Calculated properties

formula	symmetry	system	experimental value	functional	remark	result
cubic Pd	Fm-3m, cubic	at a pressure of 4 GPa	Pd (Fm-3m) at ambient pressure: bulk modulus = 195 GPa (corrected for zero-point effects)	PBEsol	-	B_0 225 GPa
B2 RuAl	-	-	Poisson's ratio = 0.28 (polycrystal, experimental column of Table 8)	LDA	-	C44 140.5 GPa; Poisson's ratio from the Hill-averaged bulk and shear moduli 0.281; longitudinal wave velocity of the polycrystalline aggregate 6.933 km s⁻¹; S-wave velocity of the polycrystalline material 3.825 km s⁻¹; elastic Debye temperature θ_D 540.0 K
half-Heusler LiZnP	-	-	-	PBEsol	-	softest optical mode frequency at q = 0 (negative if unstable) 236.9 1/cm
Na9Li19Si7O28	P1	-	-	r2SCAN	-	heat of formation -2.44 eV per atom
orthorhombic InHS2	Pmn21, orthorhombic	-	-	r2SCAN	-	low-frequency dielectric constant 19.0
SrRh2BP	P4/nmm	-	-	isotropic Eliashberg theory in r2SCAN	-	superconducting transition temperature from isotropic Eliashberg theory 1.9 K
Cs2Pb2Si4O11	C2	-	-	r2SCAN	without LO-TO splitting	highest optical phonon frequency at Γ 1092 1/cm
monoclinic RbNaBe2F6	C2/m, monoclinic	-	-	r2SCAN	-	volumetric mass density 2.78 g/cc; E_compound − E_competing phases 29 meV/atom; cohesive energy E_c 4.80 eV per atom
AlB2-type MgB2	P6/mmm	at 20 GPa	MgB2 (P6/mmm): plasma energy = 6.3 eV (roughly, along c, from the spectral weight below 1.7 eV, at room temperature, by ellipsometry and reflectivity, on a single crystal); MgB2 (P6/mmm) at ambient pressure: plasma energy = 6.3 eV (in the basal plane, 295 K, ellipsometry and reflectivity)	LDA	-	electronic DOS in a window of about ±0.2 eV centered on the Fermi energy 0.217 states/eV per atom; ⟨v_F⟩ 8.760 10⁵ m/s; unscreened plasma energy averaged over polarisation directions 7.652 eV; Drude ħω_p (ab-plane component) 7.627 eV; ħω_p,c 7.701 eV; bulk resistivity × MFP, directional mean 8.051 10⁻¹⁶ Ω m²
rhombohedral KV4C3O2	R-3m, rhombohedral	-	-	r2SCAN	-	heat of formation -1.18 eV per atom
MnBi2Te4	-	nanosheet, bilayer, one layer rotated by 180°, Te directly above Te	-	PET-OMat-S+D3(BJ) (machine-learned potential)	-	bilayer binding energy 0.218 J m-2
Ga3AsP2	P3m1	-	-	r2SCAN	-	electron effective mass 0.28 m0
rock-salt MgSe	-	uniaxial strain ∥ [110]: +3%	-	PET-MAD-S 1.6 (machine-learned potential)	-	volume per atom 20.9 Å³ per atom
tetragonal Na11Mn2I4Cl11	I-4m2, tetragonal	-	-	r2SCAN+U+rVV10	-	heat of formation -1.77 eV per atom
GePtS2Se2	P2/m	on the lattice of HfPtS2Se2	-	r2SCAN	-	theoretical E_g (direct) 0.753 eV
B3 BeSe	-	ε_biax = -1.5% in the (001) plane	-	GFN1-xTB (tight binding)	-	volume per atom 16.7 Å³ per atom
LiH	Fm-3m	-	electronic permittivity = 3.6 (NaCl type, infrared reflectivity oscillator fit)	PBE+D3(BJ)	-	average ε_∞ 4.530
tetragonal YNbO4	I41/amd, tetragonal	-	-	HSE06	-	electronic part of the relative permittivity (ε_el) 3.58; frequency of the lowest-lying optic mode at the zone centre 100 1/cm; highest zone-centre vibrational frequency including the LO shift 924 1/cm
orthorhombic BrCl3	Immm, orthorhombic	NSP calculation	-	PBE	-	theoretical E_g^dir 1.92 eV
paratellurite (TeO2)	-	-	smallest direct gap = 3.79 eV (alpha-TeO2 (paratellurite), powder, diffuse reflectance spectroscopy)	r2SCAN	-	theoretical E_g^dir 3.50 eV
ZrSnSe3	R3m	-	-	HSE06+D3	-	heat of formation -1.07 eV per atom
ZnSb2Br2	R-3m	-	-	rev-vdW-DF2	-	theoretical E_g^dir 0.07 eV
trigonal FeBe5	P-3m1, trigonal	-	-	r2SCAN	-	shear modulus μ 136.8 GPa; tensile modulus 305 GPa
hexagonal TaWCo6	P-6m2, hexagonal	-	-	r2SCAN	-	softest optical mode frequency at q = 0 (negative if unstable) 107.4 1/cm